Calculated properties

According to r2SCAN+rVV10 with HSE06 band edges, an iodine monovacancy in Tc3Se4I [P2_1/c, monoclinic] (in the growth that favours it most) has an E_form at the VBM (q = +1) of 0.56 eV, an E_form at the VBM (q = 0) of 1.26 eV and an E_form at the VBM (q = -1) of 2.34 eV.

At the DFT-PBEsol level, Gd3GaC [Pm-3m, cubic] shows a formation energy from the elements of -0.43 eV/atom.

According to DFT (r2SCAN), Ni21Ge2B6 [Fm-3m, cubic] has a ħω_p of 2.98 eV, an rms band velocity at the Fermi level of 2.50 ×10⁵ m/s, a ρλ of 15.4 ×10⁻¹⁶ Ω m² and a charge-current spin polarization Pj of 9 %.

According to DFT (r2SCAN), ramsdellite titanium dioxide [Pnma, orthorhombic] (-2.4% uniaxial strain along [001]) (remark: doubtful: the cell may not be fully relaxed) has a cell volume per atom of 11.3 Å^3/atom. As measured, unstrained TiO2 (Pnma) has a volume of 11.43 Å³/atom (diffraction).

According to r2SCAN+rVV10, C14H12ClNO3 [P-1] has an average electron effective mass of 5.40 m_e.

At the r2SCAN+U+rVV10 level, CoIrCl6 [P1, triclinic] shows a Co 3d PDOS at EF (states/eV/Co atom) of 0.091, an Ir 5d PDOS at EF (states/eV/Ir atom) of 2.38 and a Cl 3p PDOS at EF (states/eV/Cl atom) of 0.37.

At the hybrid DFT (HSE06) level, SnTe2Se6 [C2/m, monoclinic] shows a calculated band gap of 0.60 eV.

According to r2SCAN+U, KNpO3 [Pnma, orthorhombic] has an electric field gradient Vzz at K of 0.38 ×10²¹ V/m², a (Vxx − Vyy)/Vzz at the K site of 0.82, an unsigned quadrupole coupling constant (QCC) of K of 0.547 MHz and a highest K NQR frequency of 0.303 MHz.

According to HSEsol, a slab model of the (100) surface of SrAl2Te4 (about 12 Å thick (on the ordered crystal's own axes)) has a calculated band gap of 2.43 eV.

At the DFT (r2SCAN) level, a defect pair of a substitutional sulfur dopant and an interstitial hydrogen atom in germanium (remark: at or just beyond a band edge in HSE06) shows a (-1/+1) transition level above the valence band of 0.54 eV.

At the DFT-PBEsol level, Bi substituting for Mn (site 1 of 2) in Cs2Mn3Se4 [Ibam] (1 in 12) (remark: not the ground state; doubtful: it relaxed to a cell whose proportions differ from the given one's by over 8%) shows a ΔE_sub of 0.74 eV.

According to DFT (r2SCAN), B2 HfRu [Pm-3m, cubic] has a N(EF) with SOC of 0.17 per eV per atom and a cohesive energy with SOC of 6.94 eV/atom.

According to DFT (r2SCAN), AgSb2As [P4mm] has a C_abs/V of a small sphere in water (400–700 nm) of 8.2 μm²/μm³ and a C_abs/V of a small sphere in water (700–1350 nm) of 2.0 μm²/μm³.

At the DFT (r2SCAN) level, LiPuN2 [I4_1/amd, tetragonal] shows a Js of 0.68 T and a spin polarisation at the Fermi level of 100 %.

At the r2SCAN+U level, CsAcW2O7 [P4/mmm] shows an average net Bader charge per Cs atom of 0.91 e, an average net Bader charge per Ac atom of 2.30 e, an average net Bader charge per W atom of 2.83 e and an average net Bader charge per O atom of -1.27 e.

According to DFT-PBEsol, PdPtBi2O8 [P2/m] (-0.5% biaxial strain in the (100) plane) (remark: doubtful: the cell may not be fully relaxed) has a cell volume per atom of 12.8 Å^3/atom.